DFT results

With r2SCAN+rVV10, we obtain for ordered IrTeBr0.5Cl0.5 (space group Pmm2, #25) a mean Bader charge (Ir) of -0.03 e, a mean Bader charge (Te) of 0.44 e, a mean Bader charge (Br) of -0.34 e and a mean Bader charge (Cl) of -0.49 e.
With revPBE+D3, we obtain for Cs2Hg6S7 (space group P4_2nm, #102) a lattice constant a of 14.055 Å and a lattice constant c of 4.174 Å. Experimentally, it has a = 14.063, c = 4.189 Å (215 K, diffraction).
Calculations on Ca4Ta6O19 (space group I23, #197) with DFT (r2SCAN) yield an electron density of states mass of 0.67 m_e, an effective density of conduction states at 300 K of 1.4e+19 per cm³, a distance to the next conduction band of 0.96 eV, a hole mass of 3.2 m_e, a hole density of states mass of 2.8 m_e and an effective density of valence states at 300 K of 1.2e+20 per cm³.
With DFT (r2SCAN), we obtain for YMnCoC2 (space group I-4m2) a band centre from the Fermi level (filled shells, C 2p) of -4.71 eV.
Calculations on KTiSn2Cl8 (space group P2/m) with r2SCAN+U+rVV10 yield a sizes of spin moments (with spin-orbit coupling, Ti) of 0.83 μB.
Calculations on nickel manganite (space group P1, #1) with r2SCAN+U yield a theoretical least direct gap of 0.80 eV.
Calculations on BaYbAgS3 (space group C2/m, #12) with DFT (r2SCAN) yield a volume of 24.3 Å³ per atom.
With DFT (r2SCAN), we obtain for ScHfPt4Si2 (space group Amm2) an elastic constant (C44) of 86.5 GPa, an elastic constant (C55) of 71.0 GPa and an elastic constant (C66) of 96.0 GPa.
With r2SCAN+rVV10 shifted to the HSE06 gap, we obtain for Ba2MgBr6 (space group P21/c) a refractive index at long wavelengths of 1.86, an electronic permittivity of 3.45, a refractive index at 589 nm of 1.89, a birefringence at long wavelengths of 0.014, a birefringence at 589 nm of 0.014 and a Abbe number of 34.
Calculations on C12H9BrN2 (space group P-1, #2) with r2SCAN+rVV10 yield an electrons per atom (filled shells, C 2p) of 2.7, a band centre from the valence band top (filled shells, C 2p) of -5.16 eV, an electrons per atom (filled shells, H 1s) of 0.7, a band centre from the valence band top (filled shells, H 1s) of -6.04 eV, an electrons per atom (filled shells, N 2p) of 3.3 and a band centre from the valence band top (filled shells, N 2p) of -4.97 eV.
With SCAN, we obtain for Sc2MoS (space group R-3m, #166) a volume of 18.6 Å³ per atom.
With r2SCAN+rVV10 with HSE06 band edges, we obtain for the point defect V_{Se} in AsSe2 (space group C2, #5) (site 4c at 0.03 0.28 0.93, in the growth that favours it most) (remark: further charges may be stable; From another starting structure this defect rearranged the whole cell, so a lower form exists, its energies are upper limits, and its levels may be wrong) a formation energy with Fermi level in mid gap of 0.64 eV.
Calculations on C12H8CoN4 (space group C2/c, #15) with r2SCAN+rVV10 yield a mean Bader basin volume (Co) of 12.6 Å³, a mean Bader basin volume (C) of 10.4 Å³, a mean Bader basin volume (N) of 13.5 Å³ and a mean Bader basin volume (H) of 6.4 Å³.
With MS1, we obtain for alpha-elemental tin a density of states within about 0.2 eV of the Fermi level of 0.060 states/eV per atom.
With DFT (r2SCAN), we obtain for 1T-CrTe2 (space group P-3m1) a formation energy of -0.36 eV per atom.
Calculations on Na2LiPaS4 (space group P2/m, #10) with DFT (r2SCAN) yield an electron mass (along b) of 4.2 m_e and an electron mass (along [101]) of 10 m_e.